Simulation summary

## Ti2WPt3 [P3m1], P = 12 GPa
PBEsol+DMFT results
Sommerfeld coefficient γ: 21.480 mJ/(mol K²)

## Nb2TaMo [Pmmm]
PET-OMAD-S (machine-learned potential) results
lowest zone-centre optic mode frequency (negative when imaginary): 125.8 cm^-1
mean coefficient of linear thermal expansion at room temperature: 7.713 10⁻⁶/K
Grüneisen constant γ at room temperature: 1.747
heat capacity Cp at room temperature: 96.60 J/(mol K)
entropy at 298.15 K: 142.72 J/(mol K)

## AgGa4Se7 [Pmn21]
r2SCAN+rVV10 results
E_hull: 101 meV atom⁻¹
atomisation energy per atom: 3.36 eV per atom
Fermi-level density of states: 0.06 per eV per atom
γ_band: 1.8 mJ/(mol K²)
volumetric mass density: 4.88 g/cm3

## Zr5IrZn4 [P4/mmm]
r2SCAN meta-GGA results
E_hull: 37 meV atom⁻¹
atomisation energy per atom: 4.58 eV per atom
Fermi-level density of states: 0.41 per eV per atom
γ_band: 9.7 mJ/(mol K²)
volumetric mass density: 8.28 g/cm3
formation energy with SOC: -0.433 eV per atom

## La9CSb5O4 [P4/n]
r2SCAN+rVV10 results
E_hull: 12 meV atom⁻¹
atomisation energy per atom: 5.92 eV per atom
Fermi-level density of states: 0.11 per eV per atom
γ_band: 4.8 mJ/(mol K²)
volumetric mass density: 6.16 g/cm3
formation energy with SOC: -2.178 eV per atom

## ZrNbCo2 [P21/m]
r2SCAN meta-GGA results
E_hull: 77 meV atom⁻¹
atomisation energy per atom: 5.54 eV per atom
Fermi-level density of states: 0.69 per eV per atom
γ_band: 6.44 mJ/(mol K²)
volumetric mass density: 8.18 g/cm3

## Hf2AuZn [P4/mmm]
r2SCAN meta-GGA results
E_hull: 103 meV atom⁻¹
atomisation energy per atom: 4.73 eV per atom
Fermi-level density of states: 0.60 per eV per atom
γ_band: 5.68 mJ/(mol K²)
volumetric mass density: 13.85 g/cm3
formation energy with SOC: -0.351 eV per atom

## CoNi3 [I4/mmm]
r2SCAN meta-GGA results
E_hull: 22 meV atom⁻¹
atomisation energy per atom: 4.66 eV per atom
Fermi-level density of states: 0.93 per eV per atom
γ_band: 8.76 mJ/(mol K²)
volumetric mass density: 9.22 g/cm3

## Pd20Sb7 with 3/7 of the Sb sublattice occupied by Al
r2SCAN meta-GGA results
relative volume of formation: -10.2 %
heat of formation: -0.533 eV/atom
energy with respect to the most stable combination of other phases: 0.013 eV/atom

## Y6Mg9Co2 [Pnnm]
r2SCAN meta-GGA results
E_hull: 8 meV atom⁻¹
atomisation energy per atom: 3.02 eV per atom
Fermi-level density of states: 0.73 per eV per atom
γ_band: 29.2 mJ/(mol K²)
volumetric mass density: 3.45 g/cm3

## CaNiAl4 [Pmma]
r2SCAN meta-GGA results
E_hull: 4 meV atom⁻¹
atomisation energy per atom: 3.97 eV per atom
Fermi-level density of states: 0.22 per eV per atom
γ_band: 3.06 mJ/(mol K²)
volumetric mass density: 3.28 g/cm3

## ZnAlF5·2H2O [Imma]
r2SCAN meta-GGA results
entropy of lattice vibrations at 50 K: 16 J/(mol K)
entropy of lattice vibrations at 100 K: 55 J/(mol K)
entropy of lattice vibrations at 200 K: 143 J/(mol K)
entropy of lattice vibrations at 298 K: 220 J/(mol K)
entropy of lattice vibrations at 600 K: 387 J/(mol K)
entropy of lattice vibrations at 1000 K: 526 J/(mol K)

## Sr3CaIr2O9 [P21/c]
r2SCAN meta-GGA results
E_hull: 6 meV atom⁻¹
atomisation energy per atom: 5.34 eV per atom
Fermi-level density of states: 0.18 per eV per atom
γ_band: 6.6 mJ/(mol K²)
volumetric mass density: 6.98 g/cm3
formation energy with SOC: -2.203 eV per atom

## Y7Ir2Se2 [Imm2]
r2SCAN meta-GGA results
E_hull: 13 meV atom⁻¹
atomisation energy per atom: 5.54 eV per atom
Fermi-level density of states: 0.54 per eV per atom
γ_band: 14.1 mJ/(mol K²)
volumetric mass density: 7.00 g/cm3
formation energy with SOC: -1.157 eV per atom

## V14Cr [P42/mnm]
r2SCAN meta-GGA results
E_hull: 38 meV atom⁻¹
atomisation energy per atom: 4.55 eV per atom
Fermi-level density of states: 0.71 per eV per atom
γ_band: 25.2 mJ/(mol K²)
volumetric mass density: 6.29 g/cm3

## Pd3AuSb6Te2 [R-3]
r2SCAN meta-GGA results
E_hull: 46 meV atom⁻¹
atomisation energy per atom: 3.21 eV per atom
Fermi-level density of states: 0.46 per eV per atom
γ_band: 13.1 mJ/(mol K²)
volumetric mass density: 8.65 g/cm3
formation energy with SOC: -0.254 eV per atom

## TiAu2 [P4/nmm]
PBEsol+DMFT results
Sommerfeld coefficient γ: 4.344 mJ/(mol K²)

## YSc2S3 [P-3m1], temperature: 300
self-consistent phonons (a learned potential corrected by r2SCAN, on DFT's structure as the potential relaxed it when warm) results
lattice vibrational entropy at room temperature (SCPH, ML force field corrected to r2SCAN): 166.2 J/(mol K)
temperature above which the structure is dynamically stable by SCPH with a machine-learning potential corrected to r2SCAN: 0.0 K
anharmonicity measure σ^A at room temperature without zero-point motion (SCPH, r2SCAN-corrected potential): 0.24

## Bi2SbTe3 [P-3m1]
r2SCAN+rVV10, harmonic, at constant volume results
CV(298 K) from r2SCAN harmonic phonons: 147.0 J/(mol K)

## Sc2CuRu [P4/mmm]
DFT (PBEsol) results
mean coefficient of linear thermal expansion at room temperature: 10.54 10⁻⁶/K
Grüneisen constant γ at room temperature: 1.652
heat capacity Cp at room temperature: 96.88 J/(mol K)
entropy at 298.15 K: 130.72 J/(mol K)

## cuprite (Cu2O)
r2SCAN meta-GGA results
equilibrium volume at room temperature: 12.81 Å^3/atom
density at room temperature: 6.18 g/cm3
bulk modulus without zero-point or thermal effects: 127 GPa
bulk modulus at 0 K: 124 GPa
bulk modulus at room temperature: 125 GPa
heat capacity Cp at room temperature: 61.8 J/(mol K)
expt.: volume 12.96 Å³/atom (diffraction), density 6 g/cm³ (293 to 298 K), bulk modulus 111.96 GPa (Cu2O type, adiabatic, Hill average from single-crystal elastic constants, ultrasonic pulse), heat capacity 65.3 J/(mol K) (298 K)

## V2Fe3Ni4 [C2/m]
r2SCAN meta-GGA results
E_hull: 61 meV atom⁻¹
atomisation energy per atom: 4.77 eV per atom
Fermi-level density of states: 0.75 per eV per atom
γ_band: 15.93 mJ/(mol K²)
volumetric mass density: 8.10 g/cm3

## Ca2GaRhO6 [P21/c]
r2SCAN meta-GGA results
E_hull: 37 meV atom⁻¹
atomisation energy per atom: 5.07 eV per atom
Fermi-level density of states: 0.35 per eV per atom
γ_band: 8.2 mJ/(mol K²)
volumetric mass density: 5.22 g/cm3

## Pd13In9 [C2/m]
r2SCAN meta-GGA results
E_hull: 0.0 meV atom⁻¹
atomisation energy per atom: 3.99 eV per atom
Fermi-level density of states: 0.36 per eV per atom
γ_band: 18.5 mJ/(mol K²)
volumetric mass density: 10.47 g/cm3

## a-C48Si24H17N11 (density 2.018 g/cm³)
r2SCAN+rVV10 results
remark: a learned potential made the glass
vibrational entropy at room temperature: 1.107 k_B per atom
phonon zero-point energy: 151 meV atom⁻¹

## Hf3GeO8 [P-43m]
r2SCAN meta-GGA results
equilibrium volume at room temperature: 10.75 Å^3/atom
density at room temperature: 9.48 g/cm3
bulk modulus without zero-point or thermal effects: 248 GPa
bulk modulus at 0 K: 243 GPa
bulk modulus at room temperature: 241 GPa
heat capacity Cp at room temperature: 222 J/(mol K)

## Rh2Ni3 [I4/mmm]
PBEsol+DMFT results
Sommerfeld coefficient γ: 40.340 mJ/(mol K²)

## YZn11Si [C2/m]
r2SCAN meta-GGA results
E_hull: 74 meV atom⁻¹
atomisation energy per atom: 2.06 eV per atom
Fermi-level density of states: 0.23 per eV per atom
γ_band: 7.0 mJ/(mol K²)
volumetric mass density: 7.04 g/cm3

## ilmenite-type ZnGeO3
DFT (PBEsol) results
mean coefficient of linear thermal expansion at room temperature: 8.425 10⁻⁶/K
Grüneisen constant γ at room temperature: 1.467
heat capacity Cp at room temperature: 94.70 J/(mol K)
entropy at 298.15 K: 89.10 J/(mol K)

## Sc8CS3 [R-3m]
r2SCAN meta-GGA results
E_hull: 49 meV atom⁻¹
atomisation energy per atom: 5.26 eV per atom
Fermi-level density of states: 0.51 per eV per atom
γ_band: 14.4 mJ/(mol K²)
volumetric mass density: 3.24 g/cm3

## Ag4Mn3Te8 [R-3m]
r2SCAN+rVV10 results
E_hull: 45 meV atom⁻¹
atomisation energy per atom: 3.11 eV per atom
Fermi-level density of states: 0.52 per eV per atom
γ_band: 18.3 mJ/(mol K²)
volumetric mass density: 6.75 g/cm3
formation energy with SOC: -0.234 eV per atom

## Al2Co3RhNi2 [Fmmm]
PBEsol+DMFT results
Sommerfeld coefficient γ: 78.072 mJ/(mol K²)